First-principles data

* Co2Fe3P6TeO24 in P1: r²SCAN+U depth of the other spin channel's band edge below the valence band maximum 0.73 eV, opposite-spin CBM relative to the overall CBM 1.59 eV
* CoGe$_{2}$(110) with a PdAs$_{2}$(110) overlayer: r²SCAN+rVV10 d$_{min}$ (film–substrate) 2.23 Å
* NbO$_{6}$Ti$_{3}$ in R3, rhombohedral, (2$\bar{1}$$\bar{1}$3) surface: r²SCAN surface energy 1.48 J/m2
* paraelectric LiNbO$_{3}$: HSE (remark: without LO-TO splitting) maximum zone-center phonon frequency (no LO-TO splitting) 907 cm^-1; vs observed: LiNbO3 (R-3): highest zone-centre phonon 738 cm⁻¹ (powder, Raman scattering)
* NiAlGe in F-43m, +0.8% uniaxial strain along [110]: HSEsol volume 14.2 Å³ per atom
* AlBa$_{4}$O$_{8}$Sb in Cmmm, orthorhombic, calculated at 600 K: r²SCAN κ$_{L}$ 2.5 W/m-K, isotopically pure lattice thermal conductivity 2.5 W/m-K, lattice thermal conductivity κ$_{L}$ for 100 nm grains 2.0 W/m-K, lattice component of thermal diffusivity 0.99 mm²/s, isochoric heat capacity Cv 2.56 MJ/(m³ K), heat-capacity-weighted anharmonic linewidth (% of frequency) 5.9
* ordered In$_{0.1}$Ga$_{0.1}$Al$_{0.8}$As$_{0.4}$P$_{0.6}$ in Pm, monoclinic, ε$_{biax}$ = +0.75% in the (001) plane: HSE lattice constant a 6.904 Å, b 3.981 Å, cell length c 16.25 Å, ρ 3.328 g/cm3, average nearest-neighbor distance ⟨d$_{NN}$⟩ 2.401 Å, smallest first-neighbour distance of aluminum 2.353 Å
* Pd$_{3}$Sc$_{2}$Si$_{2}$ in Pbam, orthorhombic: r²SCAN average interband ε₂ between 800 and 2500 nm 27
* CuSnSr in P6$_{3}$/mmc, hexagonal: PET-OMAD-S (machine-learned potential) lowest optical phonon frequency at Γ (imaginary shown as negative) 53.80 cm^-1
* CdGeO$_{3}$ ilmenite in R$\bar{3}$, rhombohedral: a thermal average over PBEsol's bands (fitted to HSE06's) m*$_{h}$,cond (HSE06 bands) 2.932 m_e
* ordered Hg$_{0.5}$Cd$_{0.5}$O in R$\bar{3}$m, rhombohedral: r²SCAN with spin–orbit coupling (remark: The undoped crystal's own electrons and holes change the coefficient by 10 μV/K or more up to 10¹⁹ per cm³ at 900 K, and the second set's often at heavier doping and lower temperature too. Those values hang on the gap, and on giving electrons and holes the same relaxation time. r2SCAN usually makes a gap too narrow. HSE06 gives these bands a gap of 1.96 eV) intrinsic S at T = 600 K (DOS scattering model) -772 μV K⁻¹, intrinsic S at T = 900 K (DOS scattering model) -509 μV K⁻¹
* AgScSe$_{2}$ in R$\bar{3}$m, rhombohedral, temperature: 300, bands: hse06, carriers: holes, doping: 19: r²SCAN's bands fitted to HSE06's (with spin-orbit coupling) HSE06+SOC band gap of the bands used 1.80 eV
* AgAl$_{5}$Ni$_{4}$ in P4/mmm, tetragonal, (101) surface, slab thickness = 11.3 Å: GGA-PBEsol surface energy 2.16 J/m2
* ScSe/Ga$_{2}$AsSb(001) contact: r²SCAN interface energy per unit area 0.04 J/m2
* ordered Hg$_{0.75}$Cd$_{0.25}$S in Pmn2$_{1}$, orthorhombic, mercury-site lithium (LiHg), Wyck. 2a, frac. coords. 0 0.17 0, most defect-favoring growth limit: r²SCAN+rVV10 with HSE06 band edges defect formation energy ΔH$_{D}$,q (q = +1, E$_{F}$ = E$_{V}$) 0.90 eV, defect formation energy ΔH$_{D}$,q (q = 0, E$_{F}$ = E$_{V}$) 0.79 eV, defect formation energy ΔH$_{D}$,q (q = -1, E$_{F}$ = E$_{V}$) 0.82 eV
* F$_{6}$GeKLi in P312, trigonal: HSE06+BSE binding energy E$_{b}$ of the lowest-energy direct exciton 3.302 eV, lowest dipole-allowed exciton energy 6.506 eV, n at 589 nm including e–h interaction 1.440
* AgAuIn$_{2}$ in Amm2, orthorhombic: r²SCAN volume-normalised absorption cross-section of a small spherical particle in water over 400–700 nm 8.6 μm²/μm³, volume-normalised absorption cross-section of a small spherical particle in water over 700–1350 nm 2.1 μm²/μm³
* AgNbZr in I4mm, tetragonal: r²SCAN+SOC ΔH$_{f}$ 0.07 eV per atom
* MnGaTeO6 in C2/c: r²SCAN+U specific heat at constant volume at 298 K 0.467 kJ/(kg K)
* FeNi$_{2}$PdPt in P2$_{1}$/m, monoclinic: r²SCAN (ρλ)_max (worst transport axis) 12.5 ×10⁻¹⁶ Ω m², current spin polarization 72 %
* Y2Ir2Ga in Immm: HISS (remark: without LO-TO splitting) maximum zone-center phonon frequency (no LO-TO splitting) 237 cm^-1
* RbMgMnCl6 in C2: r²SCAN+U+rVV10 N$_{V}$ (300 K) 5.1e+20 cm⁻³, energy separation to the next valence band of the same spin 0.55 eV, absolute energy difference between the majority- and minority-spin VBMs 0.65 eV
* AuGdTe$_{2}$ in P$\bar{4}$2$_{1}$m, tetragonal: HSE calculated minimum direct band gap 0.87 eV, calculated band-gap energy (incl. SOC) 0.71 eV
* Al$_{4}$Au$_{3}$TiY$_{2}$ in P$\bar{4}$m2, tetragonal: r²SCAN plasma energy 2.20 eV, Fermi-surface rms average of v$_{F}$ 2.88 ×10⁵ m/s, interconnect figure of merit ρλ 32.6 ×10⁻¹⁶ Ω m², min. plasma freq. 1.27 eV, maximum Drude plasma frequency 2.54 eV, ρλ along the most favorable axis 25.6 ×10⁻¹⁶ Ω m²
* orthorhombic Cu3PS2Se2 in Pmn21, erbium on the copper site, 2a site at (0, 0.17, 0): r²SCAN with HSE06 band edges (remark: further charges may be stable) spectral width of the emission at T = 300 K (e⁻ capture, initial q = +1) 0.28 eV
* Mo$_{5}$W$_{7}$ in Cmmm, orthorhombic: r²SCAN modulus of elasticity in shear 146 GPa, E 378 GPa
* BaSb2F12 in P-1, F vacancy, site 2i at 0.46 0.78 0.09, in the growth that favours it most: r²SCAN+rVV10 with HSE06 band edges (remark: further charges may be stable) defect formation energy E^f for a mid-gap Fermi level 0.85 eV
* Ti2PtAl3 in P63/mmc, +3% biaxial strain in the (0001) plane, other dimensions held: MS-B86bl (remark: doubtful) E$_{strain}$ 22.88 meV/atom, mean in-plane stress σ$_{∥}$ (positive = tensile) 7.629 GPa
* Na4NiU3N8 in C2/m: r²SCAN shifted to the HSE06 gap refractive index n for 589 nm light polarised almost normal to the a–b plane 2.26, refractive index at 589 nm for light polarized at 4° to a 3.18, real part of the refractive index for E ∥ b at 589 nm 3.21
* BrCa$_{2}$ClH$_{2}$O$_{2}$ in P3m1, trigonal: HSE calculated bandgap energy 5.80 eV
* Au$_{6}$Ba$_{2}$CuIn in C2/m, monoclinic: HSE calculated bandgap energy 0.00 eV
* Nb7B6C3 in Cmmm: r²SCAN magnetic moment per atom 0.00 Bohr magnetons per atom